Computed values

1. C₁₂H₁₄MnN₄O₁₄ (P1̄): HSE06 theoretical Eg^dir 1.54 eV
2. AlP3O9 (P-3c1): HSE06 theoretical Eg^dir 7.79 eV, theoretical band gap with SOC 7.76 eV
3. hydrogen trititanate (C2/m): HSE06 theoretical Eg^dir 4.83 eV, theoretical band gap with SOC 4.78 eV [expt.: Ti3O5(OH)2 (layered trititanate, C2/m): band gap 3.65 eV (nanostructure, UV-vis diffuse reflectance)]
4. Lu₂ZrO₅ (P1̄): HSE06 theoretical Eg^dir 5.55 eV
5. K3LiZn2F8 (P-3m1): HSE06 theoretical Eg^dir 7.16 eV, theoretical band gap with SOC 7.15 eV
6. Cm₆ReO₁₂ (R3̄): HSE06 theoretical Eg^dir 1.88 eV
7. ordered GeTe₀.₈S₀.₂ (Imm2): HSE06 theoretical Eg^dir 0.69 eV, theoretical band gap with SOC 0.47 eV, theoretical direct band gap with SOC 0.60 eV
8. RbTlPtF₆ (P312): HSE06 theoretical Eg^dir 4.15 eV, theoretical band gap with SOC 4.04 eV, theoretical direct band gap with SOC 4.13 eV
9. Ca3Mo2O7 (Cc): HSE06 theoretical Eg^dir 1.71 eV
10. antifluorite rubidium selenide (Fm3̄m): HSE06 theoretical Eg^dir 3.07 eV, theoretical band gap with SOC 2.64 eV
11. LiPbP (R3̄m): HSE06 theoretical Eg^dir 0.52 eV, theoretical band gap with SOC 0.31 eV, theoretical direct band gap with SOC 0.31 eV
12. BaTeCl₆ (C2/m): HSE06 theoretical Eg^dir 2.80 eV, theoretical band gap with SOC 2.41 eV, theoretical direct band gap with SOC 2.41 eV
13. InV(PO₄)₂ (C2/m): HSE06 theoretical Eg^dir 3.46 eV
14. hexagonal europium hydroxide: HSE06 theoretical Eg^dir 3.37 eV
15. Tb₆IrBr₁₀ (P1̄): HSE06 (remark: 4f levels left out) theoretical Eg^dir 0.54 eV, theoretical band gap with SOC 0.46 eV
16. UHSeS (R3m): r²SCAN+rVV10 theoretical Eg^dir 0.46 eV, theoretical band gap with SOC 0.00 eV